| Crystal | Space group | System | Theory | Remark | Result | measured |
|---|---|---|---|---|---|---|
| interface between Sc₅Pb₃ and GaSb(001) | - | - | r2SCAN with HSE06 band edges | this method failed its lab check | electron injection barrier 0.16 eV; hole injection barrier 0.38 eV | - |
| Zn₃InAlN₄ | Pbca | - | r2SCAN | - | ΔEf -0.36 eV per atom | - |
| K₂LiAlH₆ | R3̄m | Al(Li) defect, reservoirs: phases into which the host would decompose | r2SCAN with HSE06 band edges | further charges may be stable | formation energy at the VBM for charge state +2 -2.77 eV; formation energy at the VBM for charge state +1 0.09 eV; formation energy at the VBM for charge state 0 2.65 eV | - |
| Zn2In2S5 | P21/c | no spin | r2SCAN+rVV10 | - | D_calc 4.36 g/cc; cohesive energy 3.53 eV per atom | - |
| HfTi₂Si | Cmcm | - | r2SCAN | - | ε1 at 633 nm -3.2; imaginary part of the dielectric function at 633 nm 19 | - |
| Ag₈In₃Bi | R3m | - | HSE06 | - | calculated E_gap 0.00 eV | - |
| Ba₂GeSe₄ | P2₁/m | (010) surface plane, Se-terminated, with Ba₂GeSe₂ beneath, from the bulk band edges | r2SCAN+rVV10 | - | VBM depth below vacuum 5.59 eV | - |
| Pb₂V₂O₅(SeO₃)₂ | P1̄ | - | LAK | - | ΔEf -1.77 eV per atom | - |
| ScSb₃Se₄Te₂ | - | isolated sheet | r2SCAN | doubtful | electron affinity χ 4.76 eV | - |
| YCuO₃ | Pbcm | - | r2SCAN | - | energy above the convex hull 8 meV/atom; cohesive energy 5.61 eV per atom; D_calc 5.52 g/cc | - |
| ZrRhPdZn | F4̄3m | - | r2SCAN | - | reflectance at a wavelength of 450 nm 43 %; reflectance at a wavelength of 550 nm 41 %; reflectance at a wavelength of 633 nm 39 %; reflectance at a wavelength of 650 nm 41 % | - |
| La₆CoRuIn₂ | Fm3̄m | - | r2SCAN | - | modulus of rigidity (G) 19.2 GPa; Young's modulus 50.8 GPa; Poisson ratio (ν) 0.32; D_calc 6.53 g/cc; bulk modulus (K) 47.8 GPa; universal anisotropy index A^U 0.04 | - |
| SrPd(SeO₃)₂ | C2/c | T/K = 600 | r2SCAN | - | median velocity of phonons carrying heat along the worst-conducting direction 1.2 km s⁻¹; τ_median of heat carriers along the axis of smallest κ 3.6 ps | - |
| LaCu₂InO₄ | P3̄m1 | (112̄0) surface plane, 3.6 Å thick | r2SCAN | - | surface electron affinity χ 2.90 eV | - |
| Rb₃Cd₂Cl₇ | I4/mmm | conduction-band electrons | r2SCAN+SOC | - | (PF/τ)_max (300 K) 3.7 ×10¹⁰ W/(m K² s); (PF/τ)_max (600 K) 8.5 ×10¹⁰ W/(m K² s); (PF/τ)_max (900 K) 13 ×10¹⁰ W/(m K² s) | - |
| MgTe | F-43m | - | PBEsol | - | calculated E_gap 2.35 eV | band gap = 3.67 eV (2 K) |